First-principles data

## CdAsI [P2₁/m, monoclinic], -1.5% isotropic strain within the (001) plane
HSE06+D3(BJ) results
calculated band gap: 0.00 eV

## Bi₂ZnZrO₆ [Pc, monoclinic]
r2SCAN+rVV10 results
calculated band gap: 3.41 eV

## SC16 GaAs [Pa3̄, cubic]
PBEsol+D3 results
calculated band gap: 0.00 eV
observed: GaAs (F-43m): band gap 1.43 eV (bulk)

## HgCdSTe [P3m1, trigonal]
SCAN results
calculated band gap: 0.00 eV

## VWIn [P3m1]
r2SCAN results
calculated band gap: 0.00 eV

## ScHfRuCu [F4̄3m, cubic]
HISS+SOC results
calculated band gap: 0.00 eV

## Rb2NpF8 [I4/mmm]
r2SCAN+U results
calculated band gap: 1.47 eV

## ilmenite-type ZnGeO3 [R-3], -1.5% biaxial strain in the (11-20) plane
r2SCAN results
calculated band gap: 3.21 eV

## Ba₄MnSb₄ [P4₂/nmc, tetragonal]
HSE06 results
calculated band gap: 0.00 eV

## TiS₃ [P2₁/m, monoclinic], geometry optimized at the r²SCAN+rVV10 level
mTASK results
calculated band gap: 0.91 eV
observed: band gap 0.9 eV (77 K, photocurrent spectroscopy)

## MgMoN₂ [P6̄m2, hexagonal]
HSE06 results
calculated band gap: 0.00 eV

## RuRhP [F-43m]
SOGGA results
calculated band gap: 0.00 eV